{"compound": "Cs2AgSr2I5", "space_group": "#123", "method": "rev-vdW-DF2", "volume [Å³ per atom]": 46}
{"compound": "rock-salt SnSe", "space_group": "#225", "method": "PET-OMAD-S (machine-learned potential)", "volume [Å³ per atom]": 26, "experiment": "volume = 27.27 Å³/atom (diffraction)"}
{"compound": "SrPtGe", "space_group": "#194", "method": "PBE", "density [g/cm³]": 7.99, "energy above competing phases [meV/atom]": 68, "cohesive energy [eV/atom]": 4.45, "states at Fermi level [per eV per atom]": 0.72}
{"compound": "FeBr2", "system": "sheet, two layers, parallel, Br over Fe", "method": "rev-vdW-DF2", "density of states within about 0.2 eV of the Fermi level [states/eV per atom]": 0.951, "spin polarisation near the Fermi level [%]": -100, "largest spin moment on one atom [μB]": 3.452}
{"compound": "KNa2BP2", "space_group": "I4/mmm", "method": "r2SCAN", "density [g/cm³]": 1.70, "energy above competing phases [meV/atom]": 22, "cohesive energy [eV/atom]": 3.14}
{"compound": "PbMgTeO6", "space_group": "#149", "method": "r2SCAN", "density [g/cm³]": 7.13, "energy above competing phases [meV/atom]": 22, "cohesive energy [eV/atom]": 4.14}
{"compound": "UHTe", "space_group": "P4/nmm", "method": "PBE", "density [g/cm³]": 10.30, "energy above competing phases [meV/atom]": -78, "cohesive energy [eV/atom]": 4.21, "states at Fermi level [per eV per atom]": 1.22}
{"compound": "K2CdSn", "space_group": "#63", "method": "r2SCAN+rVV10", "density-of-states mass of the electrons [mₑ]": 0.82, "electron mass in the lightest direction [mₑ]": 0.26, "electron mass in the heaviest direction [mₑ]": 2.07, "electrons' distance to the next band at their edge [eV]": 0.65, "density-of-states mass of the holes [mₑ]": 0.86, "hole mass in the lightest direction [mₑ]": 0.44}
{"compound": "CaHfO3", "space_group": "#148", "method": "PBE", "magnetic moment [μB per atom]": 0.0}
{"compound": "Hf2ZrSe6", "space_group": "#12", "method": "HSE06@PBE", "calculated band gap [eV]": 1.0}
{"compound": "TlCuSe", "space_group": "#129", "method": "HSE06", "calculated least direct gap [eV]": 1.42}
{"compound": "B2 MgLa", "space_group": "#221", "system": "+1% uniaxial strain parallel to [001]", "method": "r2SCAN", "phonon-limited resistivity at 300 K [μΩ cm]": 61}
{"compound": "Al4As2O9", "space_group": "Pbam", "method": "r2SCAN, of the electrons alone, at long wavelengths", "refractive index": 1.834, "birefringence": 0.041}
{"compound": "β-cristobalite SiO2", "space_group": "#122", "system": "at 8 gigapascals", "method": "mBJ", "hole mass (harmonic mean over directions) [m_e]": 6.830}
{"compound": "SrCaO2", "space_group": "#123", "method": "PBEsol", "volume [Å³ per atom]": 15}
{"compound": "BaSiB2O6", "space_group": "#145", "method": "r2SCAN", "density [g/cm³]": 4.39, "cohesive energy [eV/atom]": 6.51}